Calculated properties

- W2Mn3Fe (P6_3/mmc, No. 194): r2SCAN ρ × λ (worst axis) 30.7 ×10⁻¹⁶ Ω m²
- BiSiTe3 (P-31m, No. 162), for T = 600 K: r2SCAN+rVV10 intragranular κ_lat along the a axis (grain size 100 nm) 1.1 W/mK, lattice thermal conductivity along the b axis within a single 100 nm grain 1.1 W/mK, lattice thermal conductivity along the c axis within a single 100 nm grain 0.34 W/mK
- ZrNbW2N2 (Amm2, No. 38): r2SCAN+SOC DOS within ~0.2 eV of EF 0.553 states/eV per atom
- K4Sc3RuO8 (R-3m, No. 166): r2SCAN shifted to the HSE06 gap calculated absorption onset relative to the band gap 0.17 eV, direct optical absorption onset E_onset at 10 μm⁻¹ 3.48 eV, direct absorption coefficient at 589 nm 0.00 per μm, ideal solar cell efficiency for a 0.5 μm thick absorber with direct absorption only 4.7 %
- MgHfRuAu (F-43m, No. 216): HSE06 formation energy from the elements -0.5 eV per atom
- CrFeB (Ima2, No. 46): r2SCAN Drude plasma frequency 2.16 eV, r.m.s. Fermi speed 2.13 ×10⁵ m/s, interconnect figure of merit ρλ 23.8 ×10⁻¹⁶ Ω m², minimum unscreened plasma frequency 1.85 eV, Drude plasma energy (maximum over directions) 2.64 eV, best-axis ρλ 16.4 ×10⁻¹⁶ Ω m²
- ScRh4Zn3 (R-3m): r2SCAN number of electrons in occupied 3d states per Sc atom 1.9, centre of gravity of the occupied Sc 3d states with respect to the Fermi energy -2.53 eV, number of electrons in occupied 4d states per Rh atom 8.6, centre of gravity of the occupied Rh 4d states with respect to the Fermi energy -2.11 eV, number of electrons in occupied 3d states per Zn atom 10, centre of gravity of the occupied Zn 3d states with respect to the Fermi energy -6.79 eV
- LaRh2AsP (P4/nmm, No. 129): r2SCAN Drude plasma frequency 3.27 eV, r.m.s. Fermi speed 3.91 ×10⁵ m/s, interconnect figure of merit ρλ 19.9 ×10⁻¹⁶ Ω m², minimum unscreened plasma frequency 2.17 eV, Drude plasma energy (maximum over directions) 3.70 eV, best-axis ρλ 16.0 ×10⁻¹⁶ Ω m²
- CoMgSb (F-43m, No. 216): HISS lowest ω_opt(Γ) (< 0 if imaginary) 197.2 cm-1
- ordered InTa0.5Nb0.5O4 (P2, No. 3): LAK (remark: doubtful) CBM effective mass 1.56 m_0
- ThFe4B(10-12) surface (P6/mmm, No. 191): r2SCAN workfunction 3.9 eV
- Sr2PtIn2(001) surface (C2/m, No. 12), In termination above Sr: r2SCAN workfunction 3.5 eV
- Ir2Rh3Pt2 (C2/m): HSE06 calculated Eg 0.0 eV
- RTP (RbTiO(PO4)), hydrogen interstitial defect: HSE06 transition level ε(+/0) measured from the VBM 4.00 eV, transition level ε(+/0) measured down from the CBM 0.79 eV
- double perovskite Bi2NiMnO6 (P2_1/c, No. 14): r2SCAN+U and HSE06 static relative permittivity 89
- Mn3B4 (Immm, No. 71), -2.4% biaxial strain parallel to (100): MACE-MPA-0 (machine-learned potential) elastic strain energy 17.10 meV/atom, ⟨σ∥⟩ (tension positive) -15.38 GPa
- Ba5Ga4 (C2/m, No. 12): r2SCAN Drude plasma frequency 2.27 eV, r.m.s. Fermi speed 3.68 ×10⁵ m/s, interconnect figure of merit ρλ 37.2 ×10⁻¹⁶ Ω m², minimum unscreened plasma frequency 2.05 eV, Drude plasma energy (maximum over directions) 2.64 eV, best-axis ρλ 28.4 ×10⁻¹⁶ Ω m²
- PbBi2S4 (Pnma): LDA elastic stiffness c33 95.6 GPa, elastic stiffness c44 41.0 GPa, elastic stiffness c66 29.3 GPa
- La2Ga3Ge (Fmmm, No. 69): r2SCAN optical absorption per unit volume of a small spherical particle in water between 400 and 700 nm 14 μm²/μm³, optical absorption per unit volume of a small spherical particle in water between 700 and 1350 nm 3.4 μm²/μm³
- film of hexagonal MoS2(0001) on tetragonal MgF2(100), fit 2: r2SCAN+rVV10 with HSE06 band edges valence-band edge of MoS2 above that of MgF2 5.94 eV, conduction-band edge of MoS2 above that of MgF2 -2.25 eV
- SrAg2SnSe2S2 (C2, No. 5), free carriers (electrons): r2SCAN+SOC (remark: The undoped crystal's own electrons and holes change the coefficient by 10 μV/K or more up to 10¹⁸ per cm³ at 600 K and up to 10¹⁹ at 900 K, and the second set's often at heavier doping and lower temperature too. Those values hang on the gap, and on giving electrons and holes the same relaxation time. r2SCAN usually makes a gap too narrow. HSE06 gives these bands a gap of 0.83 eV) maximum power factor divided by relaxation time at 300 K 4.8 ×10¹⁰ W/(m K² s), maximum power factor divided by relaxation time at 600 K 11 ×10¹⁰ W/(m K² s), maximum power factor divided by relaxation time at 900 K 13 ×10¹⁰ W/(m K² s)
- WIr2Co (Amm2, No. 38): SCAN net magnetization 0.3 μB per atom
- Ba6IrCu2 (Pnnm, No. 58): r2SCAN Ba 5d projected DOS at the Fermi level (states/eV per Ba atom) 0.52, Ir 5d projected DOS at the Fermi level (states/eV per Ir atom) 0.092, Cu 3d projected DOS at the Fermi level (states/eV per Cu atom) 0.015
- ZnSc6S4(130) surface (Cmcm, No. 63): r2SCAN workfunction 3.1 eV
- ZrAuGe (Pnma, No. 62): r2SCAN colour parameter L* 76, redness (a*) 1, b* value 1, C* (CIELAB color) 1
- Li7In (P-1): PBEsol bulk modulus B0 19 GPa
- Ni3CuAl2 (P4/mmm), (110) surface, 8.2 Å film: r2SCAN workfunction 4.8 eV
- CdRhTeO6 (P-31c, No. 163): HSE06 calculated Eg^dir 1.70 eV
- antiferroelectric orthorhombic PbHfO3: LDA formation energy from the elements -2.8 eV per atom
- HfFe6Ge6 (P6/mmm, No. 191), -0.8% biaxial strain parallel to (10-10): SCAN DOS within ~0.4 eV of EF 0.513 states/eV per atom, degree of spin polarisation around EF -14.09 %, largest single-site spin moment (m_max) 2.287 μ_B; vs experiment: unstrained HfFe6Ge6 (P6/mmm): ordered moment = 1.9 μB (for Fe, powder neutron diffraction at low temperature)
- Sc3Pd2Al7 (R-3m, No. 166): r2SCAN optical absorption per unit volume of a small spherical particle in water between 400 and 700 nm 14 μm²/μm³, optical absorption per unit volume of a small spherical particle in water between 700 and 1350 nm 6.9 μm²/μm³
- CaRhGaGe2 (I-4m2, No. 119): r2SCAN average partial charge on calcium by Bader partitioning 1.39 e, average partial charge on rhodium by Bader partitioning -0.73 e, average partial charge on gallium by Bader partitioning 0.33 e, average partial charge on germanium by Bader partitioning -0.49 e